1. K<sub>2</sub>BeCrF<sub>6</sub> (I4/mmm, tetragonal): r²SCAN+U volume 12 Å³ per atom
2. Ca<sub>4</sub>Cu<sub>3</sub>Zn<sub>2</sub>P<sub>5</sub> (P6<sub>3</sub>/mmc, hexagonal): r²SCAN volume 19 Å³ per atom [experiment: volume = 18.72 Å³/atom (diffraction)]
3. β-PbO2 (P42/mnm), at 1.5 GPa: MACE-MPA-0 (machine-learned potential) volume 15 Å³ per atom [experiment: PbO2 (P42/mnm) at ambient pressure: volume = 13.88 Å³/atom (diffraction)]
4. Ce<sub>3</sub>O<sub>3</sub>Br<sub>2</sub> (P4/nmm, tetragonal): r²SCAN+rVV10 volume 21 Å³ per atom
5. NbRe<sub>2</sub> (P-3m1, trigonal): GGA-PBEsol volume 16 Å³ per atom
6. SrNdGaO<sub>4</sub> (I4mm, tetragonal): r²SCAN volume 13 Å³ per atom
7. CoCl<sub>2</sub>·2H<sub>2</sub>O (Cmce, orthorhombic): r²SCAN volume 12 Å³ per atom [experiment: CoH4Cl2O2 (C2/m): volume = 12.24 Å³/atom (298 K, diffraction)]
8. Zn<sub>2</sub>Sn<sub>2</sub>AsP<sub>3</sub> (P3m1, trigonal): r²SCAN volume 23 Å³ per atom
9. TiCu (P-6m2, hexagonal): r²SCAN volume 14 Å³ per atom [experiment: TiCu (P4/mmm): volume = 14.08 Å³/atom (diffraction)]
10. Y2InAs (Pmmn): r²SCAN volume 26 Å³ per atom
11. Ti<sub>2</sub>Rh<sub>6</sub>H (Fm-3m, cubic): r²SCAN volume 13 Å³ per atom
12. 2H-LiNbS<sub>2</sub>, -0.5% uniaxial strain along [0001]: GGA-PBEsol volume 15 Å³ per atom [experiment: unstrained LiNbS2 (P63/mmc): volume = 15.49 Å³/atom (diffraction)]
13. scheelite-type barium tungsten oxide: GGA-PBEsol volume 16 Å³ per atom
14. Cd<sub>3</sub>SnSe<sub>5</sub> (P1, triclinic): r²SCAN+rVV10 volume 28 Å³ per atom
15. MoSeTe (P-6m2, hexagonal), -3% biaxial strain in the (0001) plane: rev-vdW-DF2 volume 22 Å³ per atom
16. bct indium metal, +3% uniaxial strain along [100]: GGA-PBE volume 28 Å³ per atom [experiment: unstrained In (I4/mmm): volume = 25.49 Å³/atom (diffraction)]
17. A15 W3Si (Pm-3n): GGA-PBEsol volume 15 Å³ per atom
18. Hg<sub>3</sub>Ta<sub>2</sub>Se<sub>4</sub> (R-3m, rhombohedral): r²SCAN+D4 volume 24 Å³ per atom
19. Li2BaGeO4 (I-42m): HSE volume 13 Å³ per atom
20. B1 yttrium mononitride: PBE+D3(BJ) volume 14 Å³ per atom [experiment: volume = 14.50 Å³/atom (diffraction)]
21. Cr3Si-type Nb<sub>3</sub>Sb, -3.6% uniaxial strain along [001]: PET-MAD-S 1.6 (machine-learned potential) volume 18 Å³ per atom [experiment: unstrained Nb3Sb (Pm-3n): volume = 18.19 Å³/atom (diffraction)]
22. Rb<sub>2</sub>HgGeTe<sub>4</sub> (I-42m, tetragonal): r²SCAN+rVV10 volume 35 Å³ per atom
23. NaLiZn<sub>2</sub>P<sub>2</sub> (P-3m1, trigonal): r²SCAN+rVV10 volume 18 Å³ per atom
24. inverse spinel FeGa<sub>2</sub>O<sub>4</sub> (Imma, orthorhombic): r²SCAN+U volume 10 Å³ per atom